Formula; Space group; System; Method; Remark; Result; measured
Ca3Cu2Zn2As4; P-3m1; -; r2SCAN meta-GGA; -; "S_vib at 50 K 37 J/(mol K); S_vib at 100 K 131 J/(mol K); S_vib at 200 K 283 J/(mol K); S_vib at 298 K 385 J/(mol K); S_vib at 600 K 571 J/(mol K); S_vib at 1000 K 711 J/(mol K)"; -
ordered SnAs₀.₅P₀.₅; #38; -; r2SCAN meta-GGA; -; "formation energy relative to the convex hull 38 meV atom⁻¹; cohesive energy of the solid 3.22 eV per atom; DOS(EF) 0.27 per eV per atom; unenhanced Sommerfeld coefficient γ 1.26 mJ/(mol K²); D_calc 6.02 g/cm^3; spin-orbit-corrected formation energy per atom -0.021 eV per atom"; -
ScLiSe₂; #166; -; r2SCAN meta-GGA; -; "S_vib at 50 K 10.8 J/(mol K); S_vib at 100 K 41.2 J/(mol K); S_vib at 200 K 94.4 J/(mol K); S_vib at 298 K 130.8 J/(mol K); S_vib at 600 K 198.4 J/(mol K); S_vib at 1000 K 248.8 J/(mol K)"; -
hexagonal trilithium phosphide (Li3P); #194; -; DFT (PBEsol); -; "lowest Γ-point phonon frequency excluding acoustic modes (imaginary reported as negative) 132.1 cm-1; αV/3 (300 K) 21.11 ×10⁻⁶ K⁻¹; linear thermal expansion coefficient perpendicular to the c axis at 300 K 23.56 ×10⁻⁶ K⁻¹; linear thermal expansivity along c at 300 K 16.21 ×10⁻⁶ K⁻¹; overall Grueneisen parameter (T = 300 K) 1.098; Cp at 300 K 84.08 J/(mol K)"; -
BaCoInO4; P21; -; PET-OMat, harmonic, at constant volume, on a structure that the potential relaxed and DFT didn't; -; harmonic vibrational heat capacity at T = 298 K using a machine-learning force field (MLFF) 149.8 J/(mol K); -
Sn₃InPt₄Ca₂; #115; -; r2SCAN meta-GGA; -; "formation energy relative to the convex hull 53 meV atom⁻¹; cohesive energy of the solid 4.70 eV per atom; DOS(EF) 0.47 per eV per atom; unenhanced Sommerfeld coefficient γ 11.0 mJ/(mol K²); D_calc 9.94 g/cm^3; spin-orbit-corrected formation energy per atom -0.769 eV per atom"; -
amorphous Si90Y10 oxynitride with 48% N; -; -; r²SCAN+rVV10; a learned potential made the glass; "S_vib(300 K) 1.49 k_B per atom; vibrational zero-point energy 104 meV atom⁻¹"; -
AuHfLaAs₃; #11; -; r2SCAN meta-GGA; -; "formation energy relative to the convex hull 40 meV atom⁻¹; cohesive energy of the solid 4.71 eV per atom; DOS(EF) 0.33 per eV per atom; unenhanced Sommerfeld coefficient γ 4.62 mJ/(mol K²); D_calc 8.89 g/cm^3; spin-orbit-corrected formation energy per atom -1.000 eV per atom"; -
Ca2VIr3; P63/mmc; -; r2SCAN meta-GGA; -; "formation energy relative to the convex hull 0.0 meV atom⁻¹; cohesive energy of the solid 5.57 eV per atom; DOS(EF) 0.61 per eV per atom; unenhanced Sommerfeld coefficient γ 8.64 mJ/(mol K²); D_calc 11.19 g/cm^3; spin-orbit-corrected formation energy per atom -0.535 eV per atom"; -
Ba2Au6GaBi; C2/m; -; r2SCAN meta-GGA; -; "formation energy relative to the convex hull 121 meV atom⁻¹; cohesive energy of the solid 3.48 eV per atom; DOS(EF) 0.42 per eV per atom; unenhanced Sommerfeld coefficient γ 10.0 mJ/(mol K²); D_calc 10.89 g/cm^3; spin-orbit-corrected formation energy per atom -0.492 eV per atom"; -
Ba2Au5Zn5; Pmmm; -; r2SCAN meta-GGA; -; "formation energy relative to the convex hull 96 meV atom⁻¹; cohesive energy of the solid 2.82 eV per atom; DOS(EF) 0.40 per eV per atom; unenhanced Sommerfeld coefficient γ 11.3 mJ/(mol K²); D_calc 10.41 g/cm^3; spin-orbit-corrected formation energy per atom -0.445 eV per atom"; -
CuPtCo; #44; -; PBEsol+DMFT; -; Sommerfeld coefficient 79.35 mJ/(mol K²); -
RbSm2CuS4; Cmcm; -; r2SCAN meta-GGA; -; "constant-volume heat capacity at 50 K 65.6 J/(mol K); constant-volume heat capacity at 100 K 127.2 J/(mol K); constant-volume heat capacity at 200 K 173.6 J/(mol K); constant-volume heat capacity at 298 K 187.2 J/(mol K); constant-volume heat capacity at 600 K 196.0 J/(mol K); constant-volume heat capacity at 1000 K 198.4 J/(mol K)"; -
Al₉Pd₃Ca₂; #63; -; r2SCAN meta-GGA; -; "formation energy relative to the convex hull 0.0 meV atom⁻¹; cohesive energy of the solid 4.14 eV per atom; DOS(EF) 0.17 per eV per atom; unenhanced Sommerfeld coefficient γ 5.6 mJ/(mol K²); D_calc 4.45 g/cm^3"; -
In₅Ag₂Y₄; #10; -; r2SCAN meta-GGA; -; "formation energy relative to the convex hull 71 meV atom⁻¹; cohesive energy of the solid 3.60 eV per atom; DOS(EF) 0.69 per eV per atom; unenhanced Sommerfeld coefficient γ 17.8 mJ/(mol K²); D_calc 6.92 g/cm^3"; -
Al₂RuPt; #225; on the lattice of PtNiAl2; PBEsol+DMFT; -; Sommerfeld coefficient 2.392 mJ/(mol K²); -
YSc2In2N5; C2/m; -; PET-OMAD-S (machine-learned potential); -; "lowest Γ-point phonon frequency excluding acoustic modes (imaginary reported as negative) 117.5 cm-1; αV/3 (300 K) 9.919 ×10⁻⁶ K⁻¹; overall Grueneisen parameter (T = 300 K) 1.937; Cp at 300 K 206.8 J/(mol K); S(298.15 K) 208.3 J/(mol K)"; -
Al₃Cu₂Ni₂(112̄0) slab; #160; 5.4 Å film; PBEsol+DMFT; doubtful: the k-mesh, or the interpolation on it, may be too coarse; Sommerfeld coefficient 9.555 mJ/(mol K²); -
niobium monoarsenide; #187; -; r2SCAN meta-GGA; -; "λe-ph 0.08; proportion of the total e-ph coupling strength λ carried by the three lowest-lying branches 59 %; SC transition temperature (Tc) 0.00 K; superconducting critical temperature Tc (anisotropic calculation) 0.00 K; electronic specific heat coefficient γ including electron-phonon enhancement 0.93 mJ/(K² mol of formula units); total DOS at the Fermi level (both spins) 0.18 per eV per atom"; NbAs (I41md): Sommerfeld coefficient = 0.09 mJ/(mol K²) (below 7 K, by thermal relaxation calorimetry, on three single crystals together)
Zr2Mn4Ga3C3; C2/c; -; r2SCAN meta-GGA; -; "formation energy relative to the convex hull 40 meV atom⁻¹; cohesive energy of the solid 5.07 eV per atom; DOS(EF) 0.34 per eV per atom; unenhanced Sommerfeld coefficient γ 9.6 mJ/(mol K²); D_calc 7.08 g/cm^3"; -
Cd₃Zr₅; #123; -; r2SCAN meta-GGA; -; "formation energy relative to the convex hull 0.0 meV atom⁻¹; cohesive energy of the solid 4.09 eV per atom; DOS(EF) 0.80 per eV per atom; unenhanced Sommerfeld coefficient γ 15.12 mJ/(mol K²); D_calc 7.45 g/cm^3"; -
TlHg₂Br; #63; -; r²SCAN+rVV10; -; "cohesive energy of the solid 1.76 eV per atom; DOS(EF) 0.10 per eV per atom; unenhanced Sommerfeld coefficient γ 0.92 mJ/(mol K²); D_calc 9.57 g/cm^3; spin-orbit-corrected formation energy per atom -0.372 eV per atom"; -
Hg3Te2S; Cmc21; -; r²SCAN+rVV10; -; "S_vib at 50 K 93.6 J/(mol K); S_vib at 100 K 165.0 J/(mol K); S_vib at 200 K 256.2 J/(mol K); S_vib at 298 K 313.2 J/(mol K); S_vib at 600 K 415.8 J/(mol K); S_vib at 1000 K 492.0 J/(mol K)"; -
NbB; I41/amd; at 10 GPa; PBEsol+DMFT; -; Sommerfeld coefficient 1.346 mJ/(mol K²); NbB (Cmcm) at ambient pressure: Sommerfeld coefficient = 1.39 mJ/(mol K²) (roughly)
SrGeWO₆; #149; -; r2SCAN meta-GGA; -; "S_vib at 50 K 18.9 J/(mol K); S_vib at 100 K 53.1 J/(mol K); S_vib at 200 K 122.4 J/(mol K); S_vib at 298 K 181.8 J/(mol K); S_vib at 600 K 314.1 J/(mol K); S_vib at 1000 K 423.0 J/(mol K)"; -
Mg2CoNb2O8; C2/c; -; r²SCAN+U; -; "S_vib at 50 K 9 J/(mol K); S_vib at 100 K 44 J/(mol K); S_vib at 200 K 138 J/(mol K); S_vib at 298 K 224 J/(mol K); S_vib at 600 K 415 J/(mol K); S_vib at 1000 K 572 J/(mol K)"; -
Pd₄CoFeTa₂; #65; -; PBEsol+DMFT; -; Sommerfeld coefficient 89.12 mJ/(mol K²); -
CrHf₁₀Sb₅; #97; -; r2SCAN meta-GGA; -; "formation energy relative to the convex hull 5 meV atom⁻¹; cohesive energy of the solid 5.48 eV per atom; DOS(EF) 0.68 per eV per atom; unenhanced Sommerfeld coefficient γ 25.4 mJ/(mol K²); D_calc 12.04 g/cm^3; spin-orbit-corrected formation energy per atom -0.489 eV per atom"; -
Ga₂InLa₂; #65; -; r2SCAN meta-GGA; -; "formation energy relative to the convex hull 23 meV atom⁻¹; cohesive energy of the solid 3.92 eV per atom; DOS(EF) 0.52 per eV per atom; unenhanced Sommerfeld coefficient γ 6.15 mJ/(mol K²); D_calc 6.66 g/cm^3"; -
SrAgP; P63/mmc; -; r2SCAN meta-GGA; -; "S_vib at 50 K 15.3 J/(mol K); S_vib at 100 K 44.4 J/(mol K); S_vib at 200 K 86.7 J/(mol K); S_vib at 298 K 114.6 J/(mol K); S_vib at 600 K 165.6 J/(mol K); S_vib at 1000 K 203.4 J/(mol K)"; -
CuTi₂N; #63; -; r2SCAN meta-GGA; -; "formation energy relative to the convex hull 5 meV atom⁻¹; cohesive energy of the solid 5.61 eV per atom; DOS(EF) 0.45 per eV per atom; unenhanced Sommerfeld coefficient γ 4.24 mJ/(mol K²); D_calc 5.99 g/cm^3"; -
PuNiAs; P63/mmc; -; r2SCAN meta-GGA; -; "formation energy relative to the convex hull 0.0 meV atom⁻¹; cohesive energy of the solid 4.56 eV per atom; DOS(EF) 0.36 per eV per atom; unenhanced Sommerfeld coefficient γ 2.52 mJ/(mol K²); D_calc 11.11 g/cm^3; spin-orbit-corrected formation energy per atom -0.950 eV per atom"; -